r2SCAN meta-GGA gives monoclinic Ti2TaRh3 [P2/m] an energy above the convex hull of 56 meV/atom, a cohesive energy (E_coh) of 6.29 eV per atom, a Fermi-level density of states of 0.87 per eV per atom, a bare Sommerfeld coefficient of 12.30 mJ/(mol K²), a theoretical density of 10.78 g/cm^3 and a ΔE_f with SOC of -0.681 eV per atom.
r2SCAN, harmonic predicts that cubic Sr16ZrGe15O48 [Fm-3m] has an edge wavenumber ratio ν_high/ν_low for the first gap in the r2SCAN lattice vibration spectrum (1 in the absence of a gap) of 1.05, a r2SCAN-calculated energy of zero-point motion of 61.5 meV/atom and a r2SCAN vibrational entropy at 298 K of 1624 J/(mol K).
r2SCAN meta-GGA gives CaLaPt [Amm2] an energy above the convex hull of 71 meV/atom, a cohesive energy (E_coh) of 4.71 eV per atom, a Fermi-level density of states of 0.76 per eV per atom, a bare Sommerfeld coefficient of 5.40 mJ/(mol K²), a theoretical density of 6.59 g/cm^3 and a ΔE_f with SOC of -0.786 eV per atom.
r2SCAN meta-GGA gives tetragonal La3Ni2P2N3 [I4/mmm] an energy above the convex hull of 0.0 meV/atom, a cohesive energy (E_coh) of 5.58 eV per atom, a Fermi-level density of states of 0.35 per eV per atom, a bare Sommerfeld coefficient of 8.1 mJ/(mol K²) and a theoretical density of 6.85 g/cm^3.
r2SCAN meta-GGA gives triclinic CaSi2O5 a V(300 K) of 10.45 Å³ per atom, a mass density at 300 K of 3.50 g/cm^3, a static-lattice bulk modulus of 119 GPa, a bulk modulus (0 K) of 116 GPa, a bulk modulus (300 K) of 115 GPa and a heat capacity C_p at 300 K of 128.8 J/(mol K). In experiments on CaSi2O5 (C2/c), the volume is 10.00 Å³/atom (diffraction) and the bulk modulus is 178.2 GPa (single crystal, single-crystal X-ray diffraction to 5.9 GPa).
PBEsol+DMFT gives tetragonal Pt3Ni2Au [P4/mmm] (under 2.5 GPa) an electronic specific-heat coefficient γ of 38.928 mJ/(mol K²).
r2SCAN meta-GGA gives tetragonal LaCoIrSn2 [P4/nmm] an energy above the convex hull of 148 meV/atom, a cohesive energy (E_coh) of 4.94 eV per atom, a Fermi-level density of states of 0.51 per eV per atom, a bare Sommerfeld coefficient of 6.05 mJ/(mol K²), a theoretical density of 9.90 g/cm^3 and a ΔE_f with SOC of -0.467 eV per atom.
PBEsol+DMFT predicts that tetragonal Y3PdAg2 [P4/mmm] has an electronic specific-heat coefficient γ of 11.268 mJ/(mol K²).